Calculations on LaPd6As (space group P4/mmm) with DFT (r2SCAN) yield an elastic constant C33 of 161.9 GPa, an elastic constant C44 of 43.08 GPa, a Poisson's ratio (Hill average) of 0.413, a longitudinal speed of sound in a polycrystal of 3.998 km/s, a transverse speed of sound in a polycrystal of 1.536 km/s and an elastic Debye temperature of 202.0 K.
With DFT-PBEsol, we obtain for ZrCoAl5 (space group P4/mmm) an elastic constant C33 of 252.3 GPa, an elastic constant C44 of 73.80 GPa, a Poisson's ratio (Hill average) of 0.220, a longitudinal speed of sound in a polycrystal of 7.321 km/s, a transverse speed of sound in a polycrystal of 4.389 km/s and an elastic Debye temperature of 576.0 K.
Calculations on Cu5Zn2Al (space group I4/mmm) with DFT (r2SCAN) yield an elastic constant C33 of 156.8 GPa, an elastic constant C44 of 96.98 GPa, a Poisson's ratio (Hill average) of 0.349, a longitudinal speed of sound in a polycrystal of 5.055 km/s, a transverse speed of sound in a polycrystal of 2.436 km/s and an elastic Debye temperature of 353.6 K.
With DFT-PBEsol, we obtain for WGe2 (space group P6222) an elastic constant C33 of 374.0 GPa, an elastic constant C44 of 101.0 GPa, a Poisson's ratio (Hill average) of 0.264, a longitudinal speed of sound in a polycrystal of 5.208 km/s, a transverse speed of sound in a polycrystal of 2.948 km/s and an elastic Debye temperature of 396.3 K.
Calculations on Mo2H (space group I41/amd) with DFT-PBEsol yield an elastic constant C33 of 420.8 GPa, an elastic constant C44 of 60.19 GPa, a Poisson's ratio (Hill average) of 0.366, a longitudinal speed of sound in a polycrystal of 6.115 km/s, a transverse speed of sound in a polycrystal of 2.815 km/s and an elastic Debye temperature of 424.7 K.
Calculations on Ga4SiC4 (space group P63mc) (in the unit cell of Al4SiC4) with DFT (r2SCAN) yield an elastic constant C33 of 450.0 GPa, an elastic constant C44 of 118.5 GPa, a Poisson's ratio (Hill average) of 0.240, a longitudinal speed of sound in a polycrystal of 8.237 km/s, a transverse speed of sound in a polycrystal of 4.819 km/s and an elastic Debye temperature of 711.5 K.
With DFT-PBEsol, we obtain for Ga2In2AlN5 (space group R-3m) an elastic constant C33 of 458.5 GPa, an elastic constant C44 of 110.4 GPa, a Poisson's ratio (Hill average) of 0.266, a longitudinal speed of sound in a polycrystal of 7.035 km/s, a transverse speed of sound in a polycrystal of 3.975 km/s and an elastic Debye temperature of 602.5 K.
Calculations on SrZrO3 (space group R-3) with DFT (r2SCAN) yield an elastic constant C33 of 159.3 GPa, an elastic constant C44 of 48.97 GPa, a Poisson's ratio (Hill average) of 0.317, a longitudinal speed of sound in a polycrystal of 6.239 km/s, a transverse speed of sound in a polycrystal of 3.232 km/s and an elastic Debye temperature of 436.4 K. In experiments on SrZrO3 (Pnma), the Poisson's ratio is 0.25.
Calculations on CoPtNiAl3 (space group P4mm) with DFT-PBEsol yield an elastic constant C33 of 225.2 GPa, an elastic constant C44 of 113.9 GPa, a Poisson's ratio (Hill average) of 0.327, a longitudinal speed of sound in a polycrystal of 5.745 km/s, a transverse speed of sound in a polycrystal of 2.915 km/s and an elastic Debye temperature of 419.9 K.
Calculations on SmAlO3 (space group Pnma) with AM05 yield an elastic constant C33 of 380 GPa, an elastic constant C44 of 139 GPa and an elastic constant C66 of 145 GPa.
Calculations on TiNi6Si (space group P4/mmm) with DFT-PBEsol yield an elastic constant C33 of 319.4 GPa, an elastic constant C44 of 148.9 GPa, a Poisson's ratio (Hill average) of 0.292, a longitudinal speed of sound in a polycrystal of 6.748 km/s, a transverse speed of sound in a polycrystal of 3.656 km/s and an elastic Debye temperature of 549.3 K.
With optB88-vdW, we obtain for dolomite CaMg(CO3)2 an elastic constant C33 of 113 GPa, an elastic constant C44 of 42.2 GPa and an elastic constant C66 of 68.7 GPa. Experiment gives it a C33 of 115 GPa (Brillouin scattering) and a C44 of 39.8 GPa (ultrasonic).
Calculations on RhGa4Al (space group I4/mcm) with hybrid DFT (HSE06) yield an elastic constant C33 of 212.2 GPa, an elastic constant C44 of 16.60 GPa, a highest zone-centre vibration of the computed cell of 427.9 cm⁻¹, a Poisson's ratio (Hill average) of 0.355, a longitudinal speed of sound in a polycrystal of 4.583 km/s and a transverse speed of sound in a polycrystal of 2.174 km/s.
Calculations on La5Ag (space group P4/mmm) with optB88-vdW yield an elastic constant C33 of 36.66 GPa, an elastic constant C44 of 22.83 GPa, a Poisson's ratio (Hill average) of 0.299, a longitudinal speed of sound in a polycrystal of 2.851 km/s, a transverse speed of sound in a polycrystal of 1.526 km/s and an elastic Debye temperature of 155.3 K.
Calculations on beta-Ga2O3 (space group C2/m) with RPBE yield an elastic constant C33 of 293 GPa, an elastic constant C44 of 35.9 GPa and an elastic constant C66 of 86.7 GPa.
Calculations on HfPtIn5 (space group P4/mmm) with DFT (r2SCAN) yield an elastic constant C33 of 132.0 GPa, an elastic constant C44 of 17.80 GPa, a Poisson's ratio (Hill average) of 0.381, a longitudinal speed of sound in a polycrystal of 3.469 km/s, a transverse speed of sound in a polycrystal of 1.524 km/s and an elastic Debye temperature of 182.5 K.
With DFT-PBEsol, we obtain for ZnIn2GeN4 (space group I-42m) an elastic constant C33 of 208.5 GPa, an elastic constant C44 of 99.48 GPa, a Poisson's ratio (Hill average) of 0.305, a longitudinal speed of sound in a polycrystal of 6.095 km/s, a transverse speed of sound in a polycrystal of 3.227 km/s and an elastic Debye temperature of 453.6 K.
With hybrid DFT (HSE06), we obtain for AgAlS2 (space group P3m1) an elastic constant C33 of 183.2 GPa, an elastic constant C44 of 22.09 GPa, a Poisson's ratio (Hill average) of 0.317, a longitudinal speed of sound in a polycrystal of 5.332 km/s, a transverse speed of sound in a polycrystal of 2.762 km/s and an elastic Debye temperature of 348.8 K.
With r2SCAN+D3(BJ), we obtain for ScSiS3 (space group P-31m) an elastic constant C33 of 34.55 GPa, an elastic constant C44 of 7.42 GPa and a Poisson's ratio (Hill average) of 0.247.
Calculations on Lu2Pt5Si2 (space group P4/mmm) with DFT (r2SCAN) yield an elastic constant C33 of 288.7 GPa, an elastic constant C44 of 91.06 GPa, a Poisson's ratio (Hill average) of 0.339, a longitudinal speed of sound in a polycrystal of 4.180 km/s, a transverse speed of sound in a polycrystal of 2.063 km/s and an elastic Debye temperature of 270.0 K.
Calculations on europium iron garnet (Eu3Fe5O12) with RPBE yield an elastic constant C33 of 189 GPa, an elastic constant C44 of 54.5 GPa and an elastic constant C66 of 54.5 GPa. Experimentally, it has a C44 of 76.2 GPa (ultrasonic velocities).
With r2SCAN+D3, we obtain for Ti2AlC MAX phase an elastic constant C33 of 305 GPa, an elastic constant C44 of 125 GPa and an elastic constant C66 of 133 GPa.
With GAM, we obtain for CdS (space group P42/mnm) an elastic constant C33 of 82.08 GPa, an elastic constant C44 of 14.02 GPa and a Poisson's ratio (Hill average) of 0.352. Experiment gives CdS (P63mc) a Poisson's ratio of 0.38.
Calculations on CuAlBr4 (space group I-4) with PBEsol0 yield an elastic constant C33 of 21.37 GPa, an elastic constant C44 of 11.28 GPa, a Poisson's ratio (Hill average) of 0.197, a longitudinal speed of sound in a polycrystal of 2.151 km/s, a transverse speed of sound in a polycrystal of 1.322 km/s and an elastic Debye temperature of 141.3 K.
Calculations on MAX-phase Ti2GaN with DFT (r2SCAN) yield an elastic constant C33 of 303 GPa, an elastic constant C44 of 131 GPa and an elastic constant C66 of 122 GPa.
Calculations on Sc4Co (space group I4/m) with DFT-PBEsol yield an elastic constant C33 of 134.3 GPa, an elastic constant C44 of 36.11 GPa, a Poisson's ratio (Hill average) of 0.328, a longitudinal speed of sound in a polycrystal of 5.052 km/s, a transverse speed of sound in a polycrystal of 2.559 km/s and an elastic Debye temperature of 314.4 K.
Calculations on BiAsO4 (space group I41/a) with DFT-PBEsol yield an elastic constant C33 of 183.4 GPa, an elastic constant C44 of 45.27 GPa, a Poisson's ratio (Hill average) of 0.350, a longitudinal speed of sound in a polycrystal of 5.155 km/s, a transverse speed of sound in a polycrystal of 2.476 km/s and an elastic Debye temperature of 355.6 K.
Calculations on V8Ir (space group I4/mmm) with DFT-PBEsol yield an elastic constant C33 of 332.4 GPa, an elastic constant C44 of 59.96 GPa, a Poisson's ratio (Hill average) of 0.369, a longitudinal speed of sound in a polycrystal of 6.022 km/s, a transverse speed of sound in a polycrystal of 2.741 km/s and an elastic Debye temperature of 391.6 K.
Calculations on bcc Na with vdW-DF2 yield an elastic constant C33 of 9.0 GPa, an elastic constant C44 of 6.1 GPa and an elastic constant C66 of 6.1 GPa. In experiments on Na (Im-3m), the C44 is 4.2 GPa (bcc).
Calculations on RbCaF3 (space group Pm-3m) with rVV10 yield an elastic constant C33 of 118 GPa, an elastic constant C44 of 20.1 GPa and an elastic constant C66 of 20.1 GPa.
Calculations on corundum-type Ti2O3 (space group R-3c) with r2SCANh yield an elastic constant C33 of 297 GPa, an elastic constant C44 of 92.8 GPa and an elastic constant C66 of 104 GPa.
Calculations on hexagonal close-packed Tc with revPBE+D3 yield an elastic constant C33 of 606 GPa, an elastic constant C44 of 146 GPa and an elastic constant C66 of 146 GPa.